DFT results

CrB-type NbB (Cmcm); r2SCAN+D4; lattice constant a: 3.290 Å; lattice constant b: 8.718 Å; lattice constant c: 3.162 Å; vs observed: a = 3.296, b = 8.722, c = 3.165 Å (polycrystal, 295 K, powder X-ray diffraction, on the paper's own axes)
YTi2Al9 (P-3m1); DFT-PBEsol; volume: 16.5 Å³ per atom
2H-SnS2 (P-3m1), O on S's site, in the growth that favours it most; r2SCAN+rVV10 with HSE06 band edges (remark: further charges may be stable); formation energy with Fermi level at valence band top (charge +2): 0.59 eV; formation energy with Fermi level at valence band top (charge 0): 0.70 eV
Mg2Ga2S5 (P-3m1), electrons; HSE06 + spin-orbit coupling; Seebeck coefficient at 300 K (doping 1e+18 per cm³): -318 μV/K; Seebeck coefficient at 300 K (doping 1e+19 per cm³): -141 μV/K; Seebeck coefficient at 300 K (doping 1e+20 per cm³): -38 μV/K
Ag3PtCl2F6 (C2/m); DFT-HSE06; calculated gap of one spin: 3.48 eV
VNiPd2 (I4/mmm); DFT-r2SCAN; mean spins with what they induce (V): 0.83 μB
orthorhombic perovskite CaZrO3; DFT-r2SCAN; electron mass (along b): 0.82 m_e; electron mass (along a): 1.0 m_e; electron mass (along c): 1.3 m_e
CoNiPt2 (P4/mmm); DFT-r2SCAN; elastic constant (C11): 335 GPa; elastic constant (C12): 180 GPa; elastic constant (C13): 176 GPa; elastic constant (C33): 301 GPa; elastic constant (C44): 134 GPa; elastic constant (C66): 151 GPa
MgMnPF (P4/nmm), (112) face; DFT-r2SCAN (remark: perhaps lowered by a distortion); surface energy: 0.80 J/m²
Ba2BN2F (Pnma); DFT-r2SCAN; strongest infrared line: 1696 cm-1; strongest infrared line's intensity: 1243 km/mol; total infrared intensity: 4131 km/mol; highest polar longitudinal frequency: 1737 cm-1
BaCaGe (P4/nmm); DFT-r2SCAN; mean on site force constant (Ba): 41 N/m; mean on site force constant (Ca): 71 N/m; mean on site force constant (Ge): 60 N/m
RbKMgCl4 (I4mm); r2SCAN+rVV10; volume: 27.4 Å³ per atom
ordered NiSn0.75Si0.25 (P21/m); DFT-r2SCAN; volume: 15.5 Å³ per atom
V4Mo2Cr3 (P-3m1); DFT-r2SCAN; wavelength (dip in reflectance): 440 nm; reflectance (dip in reflectance): 58 %
1L HfS2/Y (0001); r2SCAN+rVV10 (remark: the sheet didn't stay whole); unrelaxed work of separation: 2.84 J/m²; spacing: 1.72 Å; work function of the contact: 3.37 eV; change of vacuum level on adding the sheet: 1.82 eV
Sr2Pt6BSb (R-3m); DFT-r2SCAN; volume: 19.4 Å³ per atom
Ca2AgGaF8 (Cmmm); DFT-r2SCAN; electrons per atom (filled shells, Ag 4d): 9.9; band centre from the valence band top (filled shells, Ag 4d): -1.16 eV; electrons per atom (filled shells, Ga 4s): 0.4; band centre from the valence band top (filled shells, Ga 4s): -7.82 eV; electrons per atom (filled shells, Ga 4p): 0.5; band centre from the valence band top (filled shells, Ga 4p): -5.96 eV
film of Ca2ZnN2 (001) (I4/mmm) on ZnO (10-10) (P63mc); r2SCAN+rVV10; work of separation: 1.36 J/m²; shortest distance across: 2.01 Å; interface dipole: -2.23 eV
film of CdZnTe2 (100) (P-4m2) [zincblende (110)] on Ba2TiO4 (10-1) (P21/c); r2SCAN+rVV10; work of separation: 0.759 J/m²; shortest distance across: 1.91 Å; interface dipole: 1.80 eV
C8H10K2N2Zn (C2/c), electrons; r2SCAN + spin-orbit coupling; Seebeck coefficient at 900 K (doping 1e+18 per cm³): -777 μV/K; Seebeck coefficient at 900 K (doping 1e+19 per cm³): -579 μV/K; Seebeck coefficient at 900 K (doping 1e+20 per cm³): -380 μV/K; Seebeck coefficient at 900 K (doping 1e+21 per cm³): -183 μV/K
AgSbS (Pnma); r2SCAN+rVV10; shear modulus: 10.0 GPa; Young's modulus: 28.2 GPa; Poisson ratio: 0.41; density: 5.45 g/cm³; hydrostatic bulk modulus: 49.7 GPa; universal anisotropy index: 3.4
ScTi2VO6 (P1); r2SCAN+U; energy above hull: 26 meV/atom; density: 4.39 g/cm³
ScCrRh4In2 (P4/mmm); r2SCAN + spin-orbit coupling; magnetic anisotropy constant: 0.40 MJ/m³; magnetic anisotropy energy: 0.32 meV per magnetic atom
Ba3Sb2O (Pbam); DFT-HSE06; calculated least direct gap: 1.01 eV
K2ThF6 (P-62m); DFT-r2SCAN; vibrational free energy (50 K): 40 meV/atom; vibrational free energy (100 K): 37 meV/atom; vibrational free energy (200 K): 22 meV/atom; vibrational free energy (298 K): -4 meV/atom; vibrational free energy (600 K): -122 meV/atom; vibrational free energy (1000 K): -338 meV/atom
ordered InSb0.5P0.5 (I-42d); r2SCAN+rVV10; nearest neighbours (In–P): 2.57 Å; nearest neighbours (In–Sb): 2.81 Å
TiAuZnGa (Pmmm); HSE12s; density of states within about 0.2 eV of the Fermi level: 0.446 states/eV per atom; mean Fermi velocity: 5.570 10⁵ m/s
Zr2RhAu (P4/mmm); DFT-r2SCAN; permittivity at 633 nm (ε1): -8.5; permittivity at 633 nm (ε2): 10
marcasite-type FeP2, electrons in the conduction band; HSE06 + spin-orbit coupling; highest power factor over relaxation time (300 K): 11 ×10¹⁰ W/(m K² s); highest power factor over relaxation time (600 K): 33 ×10¹⁰ W/(m K² s); highest power factor over relaxation time (900 K): 65 ×10¹⁰ W/(m K² s)
La5RuSe4 (I4/m); r2SCAN+rVV10; elastic constant (C16): 13.6 GPa
Ni31Si12 (P321); r2SCAN+D3; formation energy: -0.50 eV per atom; vs observed: formation enthalpy = -1850 kJ/mol
Hf(SeO3)2 (P21/c), (011) face, O termination above Se and O, from the bulk band edges; DFT-r2SCAN; surface electron affinity: 3.61 eV